Computed values

crystal; symmetry; system; method; remark; result; experiment
non-crystalline Se-Te-Ge (23 at.% Te and 22 at.% Ge, balance Se); -; -; r²SCAN+rVV10; "a learned potential made the glass; this method failed its lab check; its conductivities tend to be low"; "Allen-Feldman thermal conductivity at 300 K 0.130 W/(m K); thermal diffusivity at 300 K 0.106 mm²/s"; -
orthorhombic ordered Mg0.5Zn0.5S; Pmc2_1; -; DFT (r2SCAN); -; "rms displacement along one axis at 0 K (Mg) 0.059 Å; rms displacement along one axis at 0 K (Zn) 0.048 Å; rms displacement along one axis at 0 K (S) 0.052 Å"; -
NdAg2Ge2; I4/mmm; (103) surface, ending in Ag over Ge; DFT (r2SCAN); -; surface energy 0.93 J/m²; -
monoclinic Ra3PI2; C2/m; -; r²SCAN+rVV10; -; "field gradient Vzz (P) 0.31 ×10²¹ V/m²; field gradient's asymmetry (P) 0.11"; -
monoclinic C3H4N6O; P2_1/c; -; r²SCAN+rVV10; -; "field gradient Vzz (O) -23.3 ×10²¹ V/m²; field gradient's asymmetry (O) 0.36; quadrupole coupling size (O) 14.4 MHz; highest NQR line (O) 4.23 MHz"; -
TlPdI2Br6; P1; -; hybrid DFT (HSE06); -; calculated least direct gap 1.17 eV; -
monoclinic Zn3TeSe2; Cc; As(Se); r²SCAN+rVV10, against HSE06's band edges; -; "defect's deepest level, from the nearer band edge 0.44 eV; defect's acceptor level, above the valence-band top 0.44 eV"; -
monoclinic C12H8Cl2N4Ni; P2_1/c; -; r²SCAN+rVV10; -; "energy above hull 280 meV/atom; cohesive energy 5.15 eV/atom; density 1.77 g/cm³"; -
triclinic Sr2CoIrO6 (strontium cobalt iridium oxide); P-1; -; r²SCAN+U shifted to the HSE06 gap; -; "refractive index at 589 nm (at 31° from c) 2.77; refractive index at 589 nm (at 6° from a) 2.50; refractive index at 589 nm (at 30° from b) 2.59"; -
PdAlO2; R-3m; spin-orbit: if heavy; DFT (r2SCAN); -; resistivity at 300 K of a square wire 8 nm wide in r2SCAN, with any correction for spin-orbit coupling 10.8 μΩ cm; -
tetragonal KNaO (potassium sodium oxide); P4/nmm; -; DFT (r2SCAN); -; formation energy -1.26 eV per atom; -
rhombohedral tellurium trioxide (TeO3); R-3c; ε_biax = -3% in the (11-20) plane; MS-B86bl; -; volume 11.5 Å³ per atom; unstrained TeO3 (R-3c): volume = 11.35 Å³/atom (diffraction)